r2SCAN meta-GGA gives TlMnSe2 (space group I-4m2) a r.m.s. velocity on the Fermi surface of 4.08 10⁵ m/s and a majority-spin plasma frequency squared minus minority-spin plasma frequency squared of 7.6 eV².
DFT (PBE) gives HfWSiO7 (space group P63mc) a net spin moment of 0.00 μB/atom.
Experimentally, MgSb2O6 (P42/mnm) has an optical gap of 4.3 eV (powder, optical). r²SCAN+U predicts that MgSb2O6 (space group P-31m, #162) has a computed bandgap energy of 3.10 eV.
r2SCAN meta-GGA predicts that GdAu4Zn2 (space group I4/mmm, #139) has a crystallographic density Dx of 14.00 g cm⁻³, a cohesive energy of 3.49 eV per atom and a total density of states (TDOS) at EF of 0.41 per eV per atom.
DFT (PBEsol) gives YAlN2 (space group P3m1, #156) ((0001) in-plane biaxial strain of +3%, no out-of-plane cell relaxation) a ⟨dNN⟩ of 2.010 Å, a shortest Al nearest-neighbour distance of 1.874 Å and a longest Al bond length in the first coordination shell of 2.115 Å.
DFT (PBE) gives Sr3BrF5 (space group Cmcm, #63) a crystallographic density Dx of 4.44 g cm⁻³, an energy relative to competing phases of 62 meV atom⁻¹ and a cohesive energy of 4.92 eV per atom.
r²SCAN+rVV10 predicts that KBeBO3 (space group Cc, #9) has a crystallographic density Dx of 2.22 g cm⁻³, an energy relative to competing phases of 88 meV atom⁻¹ and a cohesive energy of 5.86 eV per atom.
r2SCAN meta-GGA predicts that BaMg2Ag4Ge2 (space group P4/mmm) has a r2SCAN electron-phonon resistivity at room temperature in the lowest-resistivity direction of 14.93 μΩ-cm, a ρ_max/ρ_min over crystal directions in r2SCAN of 1.56, a phonon-limited resistivity at 77 K from the Ziman formula (r2SCAN) of 3.29 μΩ-cm, a phonon-limited temperature coefficient of resistivity α (r2SCAN, 300 K) of 0.35 % per K, a Drude relaxation time at room temperature (r2SCAN) of 13.5 fs and a Drude plasma frequency calculated with r2SCAN of 4.62 eV.
GW (G0W0 from r²SCAN) gives Ba2MoO3F4 (space group Cc, #9) a computed bandgap energy of 5.61 eV.
In experiments on bulk GaAs (F-43m), the band gap is 1.42 eV (300 K, bulk). DFT (PBE) predicts that the (10-10) surface of wurtzite GaAs (space group P63mc) (14.0 Å film) has a computed bandgap energy of 0.70 eV.
r2SCAN meta-GGA predicts that TiCuAl2 (space group P4/mmm) has a logarithmic average phonon frequency ω_log of 23.3 meV and an electron–phonon coupling constant times mean square phonon energy in r2SCAN of 148 meV².
r2SCAN meta-GGA gives Sc9B4C3 (space group R-3m, #166) a computed bandgap energy of 0.00 eV.
r²SCAN+rVV10 predicts that Rb4Tl4BaO5 (space group I4/m, #87) has a crystallographic density Dx of 6.43 g cm⁻³, a cohesive energy of 3.27 eV per atom and a total density of states (TDOS) at EF of 0.212 per eV per atom.
r2SCAN meta-GGA predicts that Y2ZnSnBi (space group P63/mmc) has a crystallographic density Dx of 7.15 g cm⁻³, an energy relative to competing phases of 0 meV atom⁻¹, a cohesive energy of 3.91 eV per atom and a total density of states (TDOS) at EF of 0.15 per eV per atom.
HSE06 hybrid DFT gives ScCuSn (space group P6_3mc, #186) a computed bandgap energy of 0.00 eV.
DFT (PBEsol) predicts that NaTaN2 (space group R-3m, #166) (remark: without LO-TO splitting) has a highest-frequency Γ mode without LO–TO splitting of 665 cm⁻¹.